DFT results

At the PBE+D3(BJ) level, BiInSe<sub>2</sub>Te in R3m, #160 shows a hole eff. mass (directional harmonic avg.) of 0.287 mₑ.

According to r2SCAN+rVV10, Li<sub>2</sub>TcCl<sub>6</sub> in C2/m, #12 has a ΔE<sub>f</sub> of -1.39 eV/atom.

According to r2SCAN+D4, TeIBr in P2<sub>1</sub>/m, #11 has a calculated density of 5.22 g cm⁻³ and an energy relative to competing phases of 58 meV atom⁻¹.

According to r2SCAN+D4, chlorothiodithiazyl chloride in P2<sub>1</sub>, #4 has a calculated density of 2.16 g cm⁻³ and an energy relative to competing phases of 330 meV atom⁻¹.

At the TPSS level, Al3PSb2 in P3m1 shows a ΔE<sub>f</sub> of -0.22 eV/atom.

According to G0W0 with the Wannier-Mott model (from r2SCAN), Cu2SnBr6 in P-1 (remark: with the Wannier-Mott model standing in for that equation) has a calculated E<sub>g</sub>^opt (G0W0+BSE) of 0.38 eV.

According to r2SCAN+rVV10, Ag3Au5S4 in P1 has a calculated density of 9.65 g cm⁻³, an energy relative to competing phases of 30 meV atom⁻¹ and an atomization energy per atom of 3.48 eV/atom.

At the r2SCAN+rVV10 level, PtIn<sub>2</sub>I<sub>8</sub> in C2/m, #12 shows a calculated density of 5.22 g cm⁻³, an energy relative to competing phases of 50 meV atom⁻¹ and an atomization energy per atom of 2.54 eV/atom.

At the HSE level, caesium hexachloroplumbate(IV) in Fm-3m, #225 shows a calculated E<sub>g</sub>^dir of 2.42 eV.

According to GGA-PBEsol, YScIn<sub>2</sub>N<sub>4</sub> in I-4m2, #119 has a shear modulus (VRH average) of 101.8 GPa, a VRH Young's modulus of 256.7 GPa, an elastic tensor component C<sub>11</sub> of 284.9 GPa, an elastic tensor component C<sub>12</sub> of 104.0 GPa and an elastic tensor component C<sub>13</sub> of 132.3 GPa.

In experiments on AgHgAsS3 (Cc), the band gap is 1.9 eV (powder). According to HSE, AgHgAsS<sub>3</sub> in Cc, #9 has a calculated energy gap of 2.03 eV.

According to r²SCAN, Tm<sub>4</sub>RhHg<sub>2</sub>Zn in I4/mmm, #139 has a calculated density of 11.72 g cm⁻³, an energy relative to competing phases of 41 meV atom⁻¹ and an electronic DOS g(E<sub>F</sub>) of 0.54 per eV per atom.

At the DFT-LDA level, PtCu<sub>2</sub> in I4/mmm, #139 (remark: doubtful: it includes the strain energy of another functional's geometry) shows a ΔE<sub>f</sub> of -0.08 eV/atom.

At the r²SCAN level, Li2Zn2GeTe5 in C2 shows a magnetic moment of 0.00 μB per atom.

According to PET-OMAD-S (machine-learned potential), half-Heusler ScNiSb in F-43m, #216 (remark: without LO-TO splitting) has a highest optical phonon frequency at Γ of 245 cm-1.

According to r2SCAN+rVV10, WCoB in P-62m, #189 has a magnetic moment of 0.00 μB per atom.

According to PBEsol with the coupling to phonons, rock-salt LuBi in Fm-3m has a Sommerfeld constant γ of 0.82 mJ/(mol K²).

At the RPBE level, ordered Ta<sub>1.5</sub>Nb<sub>0.5</sub>C in P3m1, #156 shows a ΔE<sub>f</sub> of -0.63 eV/atom.

According to r2SCAN+rVV10, ditungsten trinitride in R-3m, #166 has a calculated density of 12.49 g cm⁻³, an energy relative to competing phases of 443 meV atom⁻¹, an atomization energy per atom of 6.41 eV/atom and an electronic DOS g(E<sub>F</sub>) of 0.33 per eV per atom.

According to r²SCAN, CaZn<sub>4</sub>Al in Cmmm, #65 has a hyperbolic window width ΔE of 0.00 eV, a C* of 1, a lightness index L* of 86, a colour coordinate a* of -1, a CIE b* of -1 and a minimum plasma energy over polarizations of 5.71 eV.

At the r2SCAN+rVV10 level, ZnBe<sub>2</sub>(BO<sub>3</sub>)<sub>2</sub> in P-1, #2 shows a volume per atom of 8.3 Å3/atom.

At the MACE-MPA-0 (machine-learned potential) level, SnZn<sub>3</sub>Hf<sub>4</sub>O<sub>12</sub> in Im-3, #204 (remark: without LO-TO splitting) shows a highest optical phonon frequency at Γ of 718 cm-1.

According to r2SCAN+rVV10, TlAuS2 in P3121 has a shear modulus μ of 11.5 GPa and a Young modulus of 30.6 GPa.

According to r2SCAN+rVV10, Ra4PtSe3 in P4/mmm has a calculated density of 7.28 g cm⁻³, an energy relative to competing phases of 49 meV atom⁻¹ and an atomization energy per atom of 4.44 eV/atom.

At the revTPSS level, a freestanding sheet of ordered Sb<sub>2</sub>Se<sub>1.5</sub>Te<sub>1.5</sub> shows an ionization potential (IP) of 5.11 eV.

According to r²SCAN, CsPtF<sub>3</sub> in Pm-3m, #221 has a calculated density of 7.37 g cm⁻³, an energy relative to competing phases of 330 meV atom⁻¹ and an atomization energy per atom of 3.63 eV/atom.

According to r²SCAN, CsAu<sub>3</sub>Te<sub>2</sub> in P-3m1, #164 has a ΔE<sub>f</sub> of -0.46 eV/atom.

At the PET-OMAD-S (machine-learned potential) level, MgCd<sub>2</sub>Te<sub>3</sub> in P3m1, #156 shows a volume per atom of 33.9 Å3/atom.

According to r2SCAN+D4, Li<sub>4</sub>BiSe<sub>2</sub>I<sub>3</sub> in P-3m1, #164 has a calculated density of 4.87 g cm⁻³ and an electronic DOS g(E<sub>F</sub>) of 0.063 per eV per atom.

At the r²SCAN level, B2 NbRu in Pm-3m, #221 shows a magnetic moment of 0.24 μB per atom.

According to r²SCAN, Nb<sub>3</sub>Co<sub>3</sub>Sb<sub>4</sub> in I-43d, #220 has a magnetic moment of 0.00 μB per atom.

According to the Wannier-Mott model (on r2SCAN's masses and permittivity), Cu<sub>2</sub>ZnI<sub>4</sub> in I-42m, #121 has a Wannier exciton Bohr radius a<sub>X</sub> of 14.3 angstrom and a Wannier-Mott exciton binding energy of 0.098 eV.